According to r²SCAN+rVV10, TlAcI4 (C2/m) has an average electron effective mass of 0.82 m_e.
At the DFT-r2SCAN level, ZrSnSi₂O₇ (C2) shows a centre wavenumber of the strongest Raman band of 180 cm⁻¹, a percentage share of the strongest Raman line in the spectrum's area of 21, a Raman efficiency of the strongest peak of 120 ×10⁻⁹ per cm per sr, a Raman scattering efficiency integrated over the whole spectrum of 580 ×10⁻⁹ per cm per sr and a mean optical dielectric constant of 3.91.
At the PBEsol+DMFT level, Sc₂TiO (P6₃/mmc) (under biaxial strain of +1% in the (0001) plane) shows a largest screened d-shell local moment in the paramagnetic phase of 0.210 Bohr magnetons, a maximum short-time (τ = 0) d-shell moment of 1.684 Bohr magnetons and an effective mass enhancement of 1.116.
According to r²SCAN+rVV10, La6Si2PBr3 (C2/m) has a real part ε1 of the complex permittivity for 633 nm light of 3.8 and an imaginary part of the dielectric function at 633 nm of 4.9.
According to DFT-r2SCAN, BaCuAuGe₂ (I4̄m2) has an interband ε2 at 0.5 eV of 28, an interband ε2 at 0.75 eV of 15, an interband ε2 at 1 eV of 12, an interband ε2 at 1.25 eV of 8.9, an interband ε2 at 1.5 eV of 7.9 and an interband ε2 at 2 eV of 14.
According to HSE06 + spin-orbit coupling, free carriers (electrons) in antiperovskite Rb₃AuO (Pm3̄m) has a maximum S²σ/τ at 300 K of 8.6 ×10¹⁰ W/(m K² s), a maximum S²σ/τ at 600 K of 24 ×10¹⁰ W/(m K² s) and a maximum S²σ/τ at 900 K of 43 ×10¹⁰ W/(m K² s).
According to DFT-r2SCAN, PtZn (I4₁/amd) has a volume per atom of 14 Å^3/atom. Experimentally, PtZn (P4/mmm) has a volume of 14.40 Å³/atom (diffraction).
At the DFT-PBEsol level, a two-dimensional structure of ordered In₀.₂₅Ga₀.₇₅Se (remark: doubtful) shows an electron affinity of 4.1 eV.
At the HSE06+D3(BJ) level, ordered VPtS₃Te₀.₅Se₀.₅ (P1) ((001)-layered antiferromagnetic order) shows a magnetization M of 0.0 μ_B/atom.
At the r²SCAN+rVV10 level, KLi3Th2Se6 (C2/m) shows a distance to the convex hull of 81 meV atom⁻¹, a cohesive energy Ec of 4.57 eV atom⁻¹, a density of 5.26 g/cc and a ΔHf (incl. SOC) of -1.678 eV atom⁻¹.
At the DFT-r2SCAN level, YAu₂Zn (Fm3̄m) shows an electronic density of states at the Fermi level N(EF) of 0.47 per eV per atom.
According to the study of a defect (r²SCAN, along one configuration coordinate), a gallium dopant on a titanium site (Ga_Ti) in TiV₂O₇ (Pa3̄) has a FWHM of the defect emission band at 300 K of 0.61 eV and a Huang–Rhys parameter S of the defect center of 9.4.
At the DFT-PBEsol level, HfNbC₂ (R3̄m) shows an average surface energy γ_avg of the Wulff particle of 1.785 J/m², a Wulff area ratio A_{hkl}/A_total for the dominant form of 100 %, an ECS flatness of 1, an elongation of the equilibrium morphology of 1, a sphericity Ψ of the equilibrium particle shape of 0.81 and a formation energy at a particle size of 5 nm of -0.635 eV atom⁻¹.
According to DFT-r2SCAN, Ba₂Pb (Pnma) has a compression modulus of 20 GPa.
At the SevenNet-0 (machine-learned potential) level, SrNi₂Ga₂ (I4/mmm) shows a formation energy per atom of -0.4 eV atom⁻¹.
At the DFT-r2SCAN level, Sr4As2BrI (R-3m) shows an a-axis length of 4.584 Å, a c-axis length of 45.75 Å, a density of 4.231 g/cc and an average nearest-neighbor distance of 3.174 Å.